Simulation summary

Compound  Space group  measured  Theory  Remark  Result
Cu10Zn4FeGe5S20  C2  -  DFT (r2SCAN)  -  pressure coefficient of the band gap dE_g/dP -5.9 meV/GPa; calculated V(dE_g/dV) 0.49 eV; logarithmic volume derivative of the magnetic moment 0.12; bulk modulus under hydrostatic loading 83.3 GPa
hexagonal Ba₂Mg₂Sb₂O  P6₃/mmc  -  r2SCAN+rVV10  -  pressure coefficient of the band gap dE_g/dP -19.9 meV/GPa; calculated V(dE_g/dV) 0.90 eV; calculated rate of change of the minimum vertical gap with the natural logarithm of volume 1.40 eV; bulk modulus under hydrostatic loading 45.3 GPa
tetragonal YCu₂ScO₂Se₂  P4mm  -  DFT (r2SCAN)  -  pressure coefficient of the band gap dE_g/dP 41.4 meV/GPa; calculated V(dE_g/dV) -3.82 eV; calculated rate of change of the minimum vertical gap with the natural logarithm of volume -4.56 eV; bulk modulus under hydrostatic loading 92.3 GPa
orthorhombic NaV₂O₅  Pmn2₁  -  r2SCAN+U  -  pressure coefficient of the band gap dE_g/dP -21.9 meV/GPa; calculated V(dE_g/dV) 0.81 eV; calculated rate of change of the minimum vertical gap with the natural logarithm of volume 1.04 eV; logarithmic volume derivative of the magnetic moment -0.26; bulk modulus under hydrostatic loading 37.0 GPa
triclinic C₁₄H₁₈F₂N₆O₆  P1̄  -  r2SCAN+rVV10  -  pressure coefficient of the band gap dE_g/dP -33.3 meV/GPa; calculated V(dE_g/dV) 0.48 eV; calculated rate of change of the minimum vertical gap with the natural logarithm of volume 0.51 eV; bulk modulus under hydrostatic loading 14.5 GPa
Ca2TaMoO6  P21/m  -  r2SCAN+U  -  pressure coefficient of the band gap dE_g/dP -12.6 meV/GPa; calculated V(dE_g/dV) 2.15 eV; logarithmic volume derivative of the magnetic moment 0.22; bulk modulus under hydrostatic loading 171 GPa
monoclinic As₂Se₂S  C2/m  -  r2SCAN+rVV10  -  pressure coefficient of the band gap dE_g/dP -152 meV/GPa; calculated V(dE_g/dV) 2.60 eV; calculated rate of change of the minimum vertical gap with the natural logarithm of volume 2.68 eV; bulk modulus under hydrostatic loading 17.1 GPa
NH4CuPO4·H2O  Pmn21  -  r2SCAN+rVV10  -  pressure coefficient of the band gap dE_g/dP -8.5 meV/GPa; calculated V(dE_g/dV) 0.48 eV; calculated rate of change of the minimum vertical gap with the natural logarithm of volume 0.45 eV; logarithmic volume derivative of the magnetic moment 0.00; bulk modulus under hydrostatic loading 56.0 GPa
monoclinic Rb₈ZrMo₆O₂₄  C2/m  -  DFT (r2SCAN)  -  pressure coefficient of the band gap dE_g/dP 14.2 meV/GPa; calculated V(dE_g/dV) -0.40 eV; calculated rate of change of the minimum vertical gap with the natural logarithm of volume -0.60 eV; bulk modulus under hydrostatic loading 28.0 GPa
triclinic C₆H₅BKN₃  P1̄  -  r2SCAN+rVV10  -  pressure coefficient of the band gap dE_g/dP -139 meV/GPa; calculated V(dE_g/dV) 1.31 eV; calculated rate of change of the minimum vertical gap with the natural logarithm of volume 1.28 eV; bulk modulus under hydrostatic loading 9.4 GPa
triclinic MgVO(PO₄)  P1̄  -  r2SCAN+U  -  pressure coefficient of the band gap dE_g/dP -0.8 meV/GPa; calculated V(dE_g/dV) 0.09 eV; calculated rate of change of the minimum vertical gap with the natural logarithm of volume -0.58 eV; logarithmic volume derivative of the magnetic moment 0.15; bulk modulus under hydrostatic loading 116 GPa
tetragonal CoIn₂Se₄  I4̄2m  -  r2SCAN+rVV10  -  pressure coefficient of the band gap dE_g/dP 59.8 meV/GPa; calculated V(dE_g/dV) -2.28 eV; logarithmic volume derivative of the magnetic moment 0.10; bulk modulus under hydrostatic loading 38.0 GPa
triclinic BaAg₂SnTeSe₃  P1  -  r2SCAN+rVV10  -  pressure coefficient of the band gap dE_g/dP -89.1 meV/GPa; calculated V(dE_g/dV) 2.64 eV; calculated rate of change of the minimum vertical gap with the natural logarithm of volume 2.64 eV; bulk modulus under hydrostatic loading 29.6 GPa
orthorhombic MgScCrS₄  Imma  -  DFT (r2SCAN)  -  pressure coefficient of the band gap dE_g/dP 1.1 meV/GPa; calculated V(dE_g/dV) -0.09 eV; logarithmic volume derivative of the magnetic moment 0.33; bulk modulus under hydrostatic loading 79.7 GPa
tetragonal InSnMoO₆  P4₂nm  -  r2SCAN+U  -  pressure coefficient of the band gap dE_g/dP 2.2 meV/GPa; calculated V(dE_g/dV) -0.46 eV; calculated rate of change of the minimum vertical gap with the natural logarithm of volume -0.42 eV; logarithmic volume derivative of the magnetic moment 0.53; bulk modulus under hydrostatic loading 210 GPa
Cs2LiCr3F12  R-3m  -  r2SCAN+U  -  pressure coefficient of the band gap dE_g/dP 33.9 meV/GPa; calculated V(dE_g/dV) -1.67 eV; calculated rate of change of the minimum vertical gap with the natural logarithm of volume -1.67 eV; logarithmic volume derivative of the magnetic moment 0.02; bulk modulus under hydrostatic loading 49.3 GPa
Tl2AgI3  R-3  -  r2SCAN+rVV10  -  pressure coefficient of the band gap dE_g/dP -49.6 meV/GPa; calculated V(dE_g/dV) 1.10 eV; calculated rate of change of the minimum vertical gap with the natural logarithm of volume 0.42 eV; bulk modulus under hydrostatic loading 22.2 GPa
NaPrO2  I41/amd  -  DFT (r2SCAN)  4f levels left out  pressure coefficient of the band gap dE_g/dP 95.9 meV/GPa; calculated V(dE_g/dV) -7.45 eV; calculated rate of change of the minimum vertical gap with the natural logarithm of volume -7.40 eV; bulk modulus under hydrostatic loading 77.7 GPa
orthorhombic KCuO₂  Cmcm  -  DFT (r2SCAN)  -  pressure coefficient of the band gap dE_g/dP 3.1 meV/GPa; calculated V(dE_g/dV) -0.09 eV; calculated rate of change of the minimum vertical gap with the natural logarithm of volume -0.10 eV; bulk modulus under hydrostatic loading 28.3 GPa
Na2Co(SO4)2·4H2O  P21/c  -  r2SCAN+U  -  pressure coefficient of the band gap dE_g/dP -8.4 meV/GPa; calculated V(dE_g/dV) 0.32 eV; calculated rate of change of the minimum vertical gap with the natural logarithm of volume 0.30 eV; logarithmic volume derivative of the magnetic moment 0.00; bulk modulus under hydrostatic loading 38.5 GPa
tetragonal Cs₂HgF₄  I4/mmm  -  DFT (r2SCAN)  -  pressure coefficient of the band gap dE_g/dP -81.4 meV/GPa; calculated V(dE_g/dV) 2.74 eV; calculated rate of change of the minimum vertical gap with the natural logarithm of volume -0.69 eV; bulk modulus under hydrostatic loading 33.7 GPa
C7H6Cl4N2O2  Cc  -  r2SCAN+rVV10  -  pressure coefficient of the band gap dE_g/dP -54.1 meV/GPa; calculated V(dE_g/dV) 0.73 eV; calculated rate of change of the minimum vertical gap with the natural logarithm of volume 0.68 eV; bulk modulus under hydrostatic loading 13.5 GPa
triclinic Sn₂SeS₃  P1̄  -  r2SCAN+rVV10  -  pressure coefficient of the band gap dE_g/dP -180 meV/GPa; calculated V(dE_g/dV) 4.33 eV; bulk modulus under hydrostatic loading 24.1 GPa
orthorhombic YMoB₄  Pbam  -  DFT (r2SCAN)  -  pressure coefficient of the band gap dE_g/dP -4.2 meV/GPa; calculated V(dE_g/dV) 0.93 eV; calculated rate of change of the minimum vertical gap with the natural logarithm of volume 0.64 eV; bulk modulus under hydrostatic loading 220 GPa
cubic Ca₃LaP₃  P2₁3  -  DFT (r2SCAN)  -  pressure coefficient of the band gap dE_g/dP -31.5 meV/GPa; calculated V(dE_g/dV) 1.71 eV; calculated rate of change of the minimum vertical gap with the natural logarithm of volume 1.71 eV; bulk modulus under hydrostatic loading 54.4 GPa
hexagonal Li₂O₂  P6₃/mmc  bulk modulus 94.77 GPa (powder, synchrotron XRD in a diamond anvil cell to 57 GPa)  DFT (r2SCAN)  -  pressure coefficient of the band gap dE_g/dP 18.8 meV/GPa; calculated V(dE_g/dV) -1.52 eV; calculated rate of change of the minimum vertical gap with the natural logarithm of volume -1.55 eV; bulk modulus under hydrostatic loading 80.8 GPa
trigonal Nb₃SBr₇  P3m1  -  r2SCAN+rVV10  -  pressure coefficient of the band gap dE_g/dP 2.9 meV/GPa; calculated V(dE_g/dV) -0.08 eV; calculated rate of change of the minimum vertical gap with the natural logarithm of volume -0.15 eV; bulk modulus under hydrostatic loading 28.2 GPa
monoclinic CuNiF₄  Pc  -  r2SCAN+U  -  pressure coefficient of the band gap dE_g/dP -15.9 meV/GPa; calculated V(dE_g/dV) 1.58 eV; calculated rate of change of the minimum vertical gap with the natural logarithm of volume 1.34 eV; logarithmic volume derivative of the magnetic moment 0.11; bulk modulus under hydrostatic loading 99.2 GPa
rhombohedral InVF₆  R3̄  -  r2SCAN+U  -  pressure coefficient of the band gap dE_g/dP -6.1 meV/GPa; calculated V(dE_g/dV) 0.13 eV; calculated rate of change of the minimum vertical gap with the natural logarithm of volume 0.51 eV; logarithmic volume derivative of the magnetic moment -0.01; bulk modulus under hydrostatic loading 20.7 GPa
rhombohedral Mg₂VSbO₆  R3  -  DFT (r2SCAN)  -  pressure coefficient of the band gap dE_g/dP -2.8 meV/GPa; calculated V(dE_g/dV) 0.52 eV; calculated rate of change of the minimum vertical gap with the natural logarithm of volume 0.48 eV; logarithmic volume derivative of the magnetic moment 0.12; bulk modulus under hydrostatic loading 186 GPa
gamma-PdCl₂  -  -  r2SCAN+rVV10  -  pressure coefficient of the band gap dE_g/dP -43.4 meV/GPa; calculated V(dE_g/dV) 0.95 eV; calculated rate of change of the minimum vertical gap with the natural logarithm of volume 0.43 eV; bulk modulus under hydrostatic loading 21.8 GPa
monoclinic Hg₃ZrS₂Cl₆  P2₁/c  -  r2SCAN+rVV10  -  pressure coefficient of the band gap dE_g/dP -23.7 meV/GPa; calculated V(dE_g/dV) 0.59 eV; calculated rate of change of the minimum vertical gap with the natural logarithm of volume -1.85 eV; bulk modulus under hydrostatic loading 25.0 GPa